With r2SCAN+rVV10, we obtain for rhombohedral Ag3CeI8 in #166 an Ag magnetic moment of 0.08 Bohr magnetons.
As measured, PdCo (alloy, Fm-3m) has an ordered moment of 0.35 μB (for Pd, neutron diffuse scattering). As measured, PdCo (phase not stated) has an ordered moment of 2 μB (for Co, neutron diffraction). Calculations on orthorhombic PdCo in #63 with r²SCAN yield a Co magnetic moment of 2.20 Bohr magnetons and a Pd magnetic moment of 0.32 Bohr magnetons.
With r²SCAN, we obtain for monoclinic Pt2Ni3Co2 in #12 a Co magnetic moment of 2.10 Bohr magnetons and a Pt magnetic moment of 0.37 Bohr magnetons.
Calculations on KCuPuBr5 in C2/c with r2SCAN+U yield a Cu magnetic moment of -0.03 Bohr magnetons and a Pu magnetic moment of 4.84 Bohr magnetons.
Calculations on orthorhombic FeMn3Sr6O14 in #38 with r2SCAN+U yield a Fe magnetic moment of 3.45 Bohr magnetons.
Calculations on cubic IrFeTiHf in #216 with r²SCAN yield a Hf magnetic moment of -0.18 Bohr magnetons, a Ti magnetic moment of -0.50 Bohr magnetons, a Fe magnetic moment of 1.96 Bohr magnetons and an Ir magnetic moment of 0.17 Bohr magnetons.
Calculations on Bi25FeO39 in R3 with r2SCAN+U yield a Fe magnetic moment of 3.76 Bohr magnetons.
With r²SCAN, we obtain for Ca4ScMg5 in P4/mmm a Sc magnetic moment of 0.17 Bohr magnetons.
With r²SCAN, we obtain for orthorhombic AmFr2O3 in #36 an Am magnetic moment of 4.40 Bohr magnetons.
Calculations on rhombohedral Au3Ni8Zr in #160 with r²SCAN yield a Zr magnetic moment of -0.09 Bohr magnetons.
Calculations on tetragonal Fe4ScP2 in #136 with r²SCAN yield a Sc magnetic moment of -0.16 Bohr magnetons and a Fe magnetic moment of 2.61 Bohr magnetons.
Calculations on Cs2ReF7 in C2/c with r²SCAN yield a Re magnetic moment of 0.98 Bohr magnetons.
Calculations on BiCoRuO6 in P312 with r2SCAN+U yield a Co magnetic moment of -0.03 Bohr magnetons, a Ru magnetic moment of 1.24 Bohr magnetons and an O magnetic moment of 0.07 Bohr magnetons.
With r²SCAN, we obtain for orthorhombic Ga5MnV in #65 a V magnetic moment of 0.21 Bohr magnetons and a Mn magnetic moment of 3.01 Bohr magnetons.
Calculations on monoclinic PtEuBr6 in #15 with r2SCAN+rVV10 yield a Eu magnetic moment of 6.77 Bohr magnetons and a Pt magnetic moment of 0.08 Bohr magnetons.
With r²SCAN, we obtain for Fe3Pt4Cu2 in C2/m a Cu magnetic moment of 0.05 Bohr magnetons.